DFT results

alpha-GaF3 by r²SCAN → density at 300 K 4.46 g/cm3, bulk modulus without zero-point or thermal effects 37 GPa, 0 K bulk modulus 34 GPa, 300 K bulk modulus 32 GPa, C_p(300 K) 82.0 J/(mol K), heat capacity per unit mass at 300 K 0.647 J/(g K); vs experiment: density = 4.47 g/cm³ (rhombohedral), bulk modulus = 28 GPa (powder, angle-dispersive X-ray diffraction up to 10 GPa), heat capacity = 89 J/(mol K) (298.15 K)
RuB (space group P63/mmc) by GGA-PBEsol → lowest zone-centre optic mode frequency (negative when imaginary) 151.0 cm⁻¹, average linear thermal expansion coefficient at 300 K 5.506 ppm/K, linear thermal expansivity normal to the c-axis at 300 K 5.661 ppm/K, linear thermal expansion coefficient parallel to the c axis at 300 K 5.197 ppm/K, macroscopic Grüneisen parameter at 300 K 1.715, C_P(T = 300 K) 38.38 J/(mol K)
Y5MgAl3 (space group P6_3/mcm, No. 193) by r²SCAN → distance to the convex hull 29 meV per atom, cohesive energy (E_coh) 4.01 eV atom⁻¹, density of states at the Fermi energy 0.80 per eV per atom, band value of the electronic specific heat coefficient 17.01 mJ/(mol K²), mass density 3.94 g/cm3
CaFeO3 (space group R-3c) by r2SCAN+U → distance to the convex hull 9 meV per atom, density of states at the Fermi energy 0.11 per eV per atom, band value of the electronic specific heat coefficient 1.35 mJ/(mol K²), mass density 4.46 g/cm3
AgHg2InTe4 (space group I-42m, No. 121) by GGA-PBEsol → lowest zone-centre optic mode frequency (negative when imaginary) 25.32 cm⁻¹, average linear thermal expansion coefficient at 300 K 5.417 ppm/K, macroscopic Grüneisen parameter at 300 K 0.587, C_P(T = 300 K) 195.84 J/(mol K), absolute entropy at 298.15 K 402.00 J/(mol K)
MgSiO3 post-perovskite by r²SCAN → heat capacity C_v at 50 K 3.0 J/(mol K), heat capacity C_v at 100 K 17.0 J/(mol K), heat capacity C_v at 200 K 53.5 J/(mol K), heat capacity C_v at 298 K 80.0 J/(mol K), heat capacity C_v at 600 K 110.0 J/(mol K), heat capacity C_v at 1000 K 119.0 J/(mol K); vs experiment: MgSiO3 (phase not stated): heat capacity = 19.45 cal/(mol K) (298.15 K)
Rb6ScS4 (space group P6_3mc, No. 186) by r2SCAN+rVV10 → distance to the convex hull 0.0 meV per atom, cohesive energy (E_coh) 3.39 eV atom⁻¹, density of states at the Fermi energy 0.12 per eV per atom, band value of the electronic specific heat coefficient 3.1 mJ/(mol K²), mass density 2.98 g/cm3
Hf3NiPt2Al3 (space group P-62m) by r²SCAN → distance to the convex hull 1 meV per atom, cohesive energy (E_coh) 6.07 eV atom⁻¹, density of states at the Fermi energy 0.20 per eV per atom, band value of the electronic specific heat coefficient 4.23 mJ/(mol K²), mass density 11.72 g/cm3, ΔE_f with SOC -0.975 eV atom⁻¹
Sr6MgZn2 (space group Immm, No. 71) by r²SCAN → distance to the convex hull 19 meV per atom, cohesive energy (E_coh) 1.80 eV atom⁻¹, density of states at the Fermi energy 0.83 per eV per atom, band value of the electronic specific heat coefficient 17.55 mJ/(mol K²), mass density 3.10 g/cm3
Tl8HgS4 (space group R-3m, No. 166) by r2SCAN+rVV10 → distance to the convex hull 61 meV per atom, cohesive energy (E_coh) 2.78 eV atom⁻¹, density of states at the Fermi energy 0.005 per eV per atom, band value of the electronic specific heat coefficient 0.16 mJ/(mol K²), mass density 7.94 g/cm3, ΔE_f with SOC -0.260 eV atom⁻¹
V4Co5Sb5 (space group I-4, No. 82) by r²SCAN → heat capacity C_v at 50 K 62 J/(mol K), heat capacity C_v at 100 K 175 J/(mol K), heat capacity C_v at 200 K 284 J/(mol K), heat capacity C_v at 298 K 318 J/(mol K), heat capacity C_v at 600 K 340 J/(mol K), heat capacity C_v at 1000 K 346 J/(mol K)
Sc4Sb3Se (space group Pm-3m, No. 221) by GGA-PBEsol → lowest zone-centre optic mode frequency (negative when imaginary) 65.61 cm⁻¹, average linear thermal expansion coefficient at 300 K 13.00 ppm/K, macroscopic Grüneisen parameter at 300 K 1.733, C_P(T = 300 K) 195.36 J/(mol K), absolute entropy at 298.15 K 282.88 J/(mol K)
ordered AuIn0.5Ga0.5 (space group C2/m, No. 12) by r²SCAN → distance to the convex hull 75 meV per atom, cohesive energy (E_coh) 3.20 eV atom⁻¹, density of states at the Fermi energy 0.32 per eV per atom, band value of the electronic specific heat coefficient 1.52 mJ/(mol K²), mass density 11.51 g/cm3, ΔE_f with SOC -0.171 eV atom⁻¹
Hg2WMoN4 (space group P-6m2, No. 187) by PBEsol+DMFT → γ_el 6.792 mJ/(mol K²)
CrTiO4 (space group P21/c) by r2SCAN+U → distance to the convex hull 50 meV per atom, density of states at the Fermi energy 0.06 per eV per atom, band value of the electronic specific heat coefficient 0.84 mJ/(mol K²), mass density 4.55 g/cm3
Si0.9Ge0.1O2 glass by r2SCAN+rVV10 (remark: a learned potential made the glass) → phonon entropy at 300 K 1.72 k_B per atom, E_ZPE 103 meV per atom